Compound; Symmetry; Functional; Result; experiment
tetragonal SnCd₂Se₄; No. 82; r²SCAN+rVV10; "density 5.55 g/cm³; energy above competing phases 13 meV/atom; cohesive energy 3.01 eV/atom"; -
cubic CdTe; -; GGA-PBEsol; "lattice constant a 6.500 Å; density 5.804 g/cm³; mean distance to the nearest neighbour 2.815 Å; shortest distance from Cd to another atom 2.815 Å"; a = 6.483 Å (300 K), density 5.86 g/cm³ (300 K)
tetragonal Ca₃Si₂P₂N₈; No. 81; an estimate of Ce³⁺'s light (PBEsol ΔSCF and a learned potential's force constants); estimated width of each of Ce³⁺'s two emission bands at 300 K 175 meV; -
orthorhombic NbO₂I; No. 62; r²SCAN+rVV10; "density 5.42 g/cm³; energy above competing phases -20 meV/atom; cohesive energy 5.71 eV/atom"; -